With HSE06, we obtain for (NH4)4(CO3)(HCO3)2·H2O (space group Fmm2) a computed band-gap energy of 6.71 eV.

Calculations on W2NaCs3O8 (space group P-3m1) with r2SCAN yield a computed band-gap energy of 5.71 eV.

Calculations on AlIn2Zr3 (space group P4/mmm) with HSE06 yield a computed band-gap energy of 0.00 eV.

With HSE06, we obtain for Mn2Tl3SbSe6 (space group C2/m) a computed band-gap energy of 0.00 eV.

Calculations on Mg4InGaSb2N8 (space group Pm) with DD-RSH-CAM yield a computed band-gap energy of 2.92 eV.

With HSE06, we obtain for BiS2 (space group C2/m) a computed band-gap energy of 1.75 eV. As measured, BiS2 (monoclinic high-pressure phase, C2/m) has a band gap of 1.1 eV (powder, UV-Vis-NIR spectroscopy).

With r2SCAN, we obtain for MnMoFe2As4 (space group Pm) a computed band-gap energy of 0.00 eV.

With M06-SX, we obtain for HfLa3N2 (space group I4/mmm) a computed band-gap energy of 0.00 eV.

Calculations on Ni2Pd2W (space group C2/m) with r2SCAN yield a computed band-gap energy of 0.00 eV.

Calculations on InMg2SbN4 (space group Pmn2_1) with HSE06 yield a computed band-gap energy of 2.29 eV.

Calculations on InCuPtRh (space group F-43m) with r2SCAN yield a computed band-gap energy of 0.00 eV.

With PBEsol+DMFT, we obtain for LaCoSn (space group P4/nmm) a computed band-gap energy of 0.00 eV.